When ZnS0.2Se0.8 (P63mc) is measured, the band gap is 2.84 eV (nanostructure, UV-vis absorption edge). With G0W0@r²SCAN, with r²SCAN's spin-orbit correction, we obtain for SSe₄Zn₅ in R3m, no. 160 (light: 450, lifetime: 1, gap: G0W0, bands: semilocal) a computed bandgap of the PV cell absorber of 2.72 eV.